Cs<sub>6</sub>Au<sub>3</sub>H<sub>2</sub>Br in C2/m, No. 12 by r2SCAN+rVV10 => shortest Cs–H bond length 3.17 angstrom, shortest Cs–Au bond length 3.46 angstrom, shortest Cs–Br bond length 3.50 angstrom
α-NiMoO4 in C2/m, at 300 K by r2SCAN+U => cubic anharmonic force as a percentage of the harmonic force at classical thermal displacements 14, percentage of the inverse lifetime of heat-carrying phonons due to four-phonon collisions 8, tunnelling contribution as a percentage of thermal conductivity 9
SnS in Pnma by HSE06 => computed bandgap including spin-orbit coupling 1.22 eV; vs measured: band gap 1.16 eV (orthorhombic (GeS-type, Pnma), single crystal, 20 K, x-polarised optical absorption)
YP<sub>5</sub> (yttrium pentaphosphide) in P2<sub>1</sub>/m, No. 11 by r²SCAN => energy separation ΔE to the next valence band 0.20 eV
SrLaAgTe2S in Cmcm, electrons by r2SCAN + SOC => maximum S²σ/τ at 300 K 3.5 ×10¹⁰ W/(m K² s), maximum S²σ/τ at 600 K 9.8 ×10¹⁰ W/(m K² s), maximum S²σ/τ at 900 K 18 ×10¹⁰ W/(m K² s)
CaAu<sub>2</sub>GeS<sub>2</sub>Se<sub>2</sub> in C2, No. 5, (100)-plane biaxial strain: +2.4% by PBE0 => computed band gap E<sub>g</sub> 2.4 eV
In<sub>2</sub>Se (indium(I) selenide) in Fmm2, No. 42, pressure: 3 GPa by r²SCAN (remark: doubtful: it relaxed to a cell whose proportions differ from the given one's by over 8%) => mean atomic volume 25 Å^3/atom
La3Pd4Zn4 in Immm by r²SCAN => vib. free energy (50 K) 19 meV per atom, vib. free energy (100 K) 12 meV per atom, vib. free energy (200 K) -16 meV per atom, vib. free energy (298 K) -56 meV per atom, vib. free energy (600 K) -223 meV per atom, vib. free energy (1000 K) -505 meV per atom
Ba2Bi2O2Se3 in C2/m, holes by r2SCAN + SOC (remark: The undoped crystal's own electrons and holes change the coefficient by 10 μV/K or more up to 10¹⁸ per cm³ at 900 K, and the second set's often at heavier doping and lower temperature too. Those values hang on the gap, and on giving electrons and holes the same relaxation time. r2SCAN usually makes a gap too narrow. HSE06 gives these bands a gap of 1.42 eV) => maximum S²σ/τ at 300 K 10 ×10¹⁰ W/(m K² s), maximum S²σ/τ at 600 K 28 ×10¹⁰ W/(m K² s), maximum S²σ/τ at 900 K 42 ×10¹⁰ W/(m K² s)
(100)-oriented Gd<sub>3</sub>CI<sub>3</sub> surface in P2<sub>1</sub>/m, No. 11, outermost layer 2 I, subsurface Gd by r2SCAN+rVV10 => isotropic part of the surface stress tensor (positive for tension) 0.3 N/m
TaSbS<sub>4</sub> in P2/m, No. 10 by r2SCAN+rVV10 (remark: metallic, and in good metals electrons carry most of the heat) => Pugh ratio (K/G) 1.59, speed of longitudinal sound waves 3.50 km s⁻¹, transverse wave speed c<sub>T</sub> 2.04 km s⁻¹, average sound velocity 2.27 km s⁻¹, Debye temperature (Θ<sub>D</sub>) 237 K, minimal lattice thermal conductivity (k<sub>min</sub>) 0.52 W/m-K
MgHfMoO<sub>6</sub> in P4<sub>2</sub>nm, No. 102, point defect V<sub>Hf</sub>, growth conditions giving the lowest defect formation energy by r2SCAN with HSE06 band edges (remark: further charges may be stable) => defect formation energy at mid-gap 2.92 eV
HgZn<sub>3</sub>STe<sub>3</sub> in R3m, No. 160, (0001)-plane biaxial strain: +1.5%, cell clamped out of plane by HSE06 => computed min. direct gap 0.578 eV
YZr2Cu4Si4 in Immm by r²SCAN => average QTAIM charge of Y 1.60 e, average QTAIM charge of Zr 1.55 e, average QTAIM charge of Cu -0.35 e, average QTAIM charge of Si -0.82 e
ordered In<sub>0.8</sub>Ga<sub>0.2</sub>Sb in R-3m, No. 166, pressure: 3 GPa by EV93 => electronic DOS in a window of about ±0.2 eV centered on the Fermi energy 0.560 states/eV per atom
AgB<sub>3</sub>O<sub>5</sub> in Pna2<sub>1</sub>, No. 33, holes by r2SCAN + SOC (remark: The holes are so heavy that they may hop rather than move in bands, which the calculation assumes) => thermopower S with 1e+18 carriers/cm³ at 300 K 782 μV K⁻¹, thermopower S with 1e+19 carriers/cm³ at 300 K 583 μV K⁻¹, thermopower S with 1e+20 carriers/cm³ at 300 K 384 μV K⁻¹, thermopower S with 1e+21 carriers/cm³ at 300 K 182 μV K⁻¹